Simulation summary

PBEsol gives Hg1 Sr1 Tl2 [No. 123] an E_f of -0.33 eV atom⁻¹.
PET-MAD-S 1.6 (machine-learned potential) predicts that C3 Cd2 Mg1 N6 [No. 12] has an E_f of -0.32 eV atom⁻¹.
r²SCAN predicts that Al3 Pd1 Sc2 [No. 166] has an E_f of -0.74 eV atom⁻¹.
PBEsol predicts that Cu1 Ir1 Nb2 [No. 25] has an E_f of -0.23 eV atom⁻¹.
r2SCAN+rVV10 gives Cs2 O4 U1 [No. 139] (spin polarization neglected) an E_f of -2.89 eV atom⁻¹. As measured, Cs2 O4 U1 (I4/mmm) has a formation enthalpy of -1930 kJ/mol (298.15 K, solution calorimetry).
r2SCAN+rVV10 gives As2 Ge1 Na2 [No. 72] an E_f of -0.39 eV atom⁻¹.
r2SCAN+D3(BJ) predicts that wurtzite BeO (remark: doubtful: it includes the strain energy of another functional's geometry) has an E_f of -2.94 eV atom⁻¹. In experiments on BeO (P63mc), the formation enthalpy is -609.6 kJ/mol (wurtzite, 298 K).
r²SCAN predicts that C1 K1 O3 [No. 2] has an E_f of -1.53 eV atom⁻¹.
r2SCAN+rVV10 gives Br5 In1 Rb2 [No. 63] an E_f of -1.51 eV atom⁻¹.
HSEsol predicts that Al1 Cd2 Li1 S4 [No. 121] has an E_f of -1.09 eV atom⁻¹.
PET-OMAD-S (machine-learned potential) gives Cl3 Cs2 Rb1 [No. 164] an E_f of -1.97 eV atom⁻¹.
r2SCAN+rVV10 gives RbAuS [Cmcm] an E_f of -0.85 eV atom⁻¹.
PBE predicts that B1 Nb1 O4 [No. 88] has an E_f of -2.34 eV atom⁻¹.
PBE gives H6 Si1 Yb1 [No. 15] an E_f of -0.14 eV atom⁻¹.
PBE gives LaCoSi [P4/nmm] an E_f of -0.68 eV atom⁻¹.
r²SCAN predicts that KZn3InO5 [P21/m] has an E_f of -1.65 eV atom⁻¹.
r2SCAN+rVV10 gives Cl2 Cs2 F2 Zn1 [No. 62] an E_f of -2.42 eV atom⁻¹.
r2SCAN+U gives Ca2Ni3F15 [P1] an E_f of -2.40 eV atom⁻¹.
r²SCAN gives Ba1 Cu1 S3 Sm1 [No. 63] an E_f of -1.97 eV atom⁻¹.
r²SCAN predicts that hexagonal Ce2O3 has an E_f of -3.63 eV atom⁻¹. When it is measured, the formation enthalpy is -1820 kJ/mol (La2O3 type, 298 K).
PBEsol predicts that Ba2 La1 O6 Sb1 [No. 148] has an E_f of -2.69 eV atom⁻¹.
r²SCAN predicts that C1 N2 Ti2 V1 [No. 156] has an E_f of -1.46 eV atom⁻¹.
r²SCAN predicts that Ge1 Nb1 Pd1 [No. 62] has an E_f of -0.52 eV atom⁻¹.
r²SCAN predicts that As1 K1 Mg1 [No. 129] has an E_f of -0.85 eV atom⁻¹.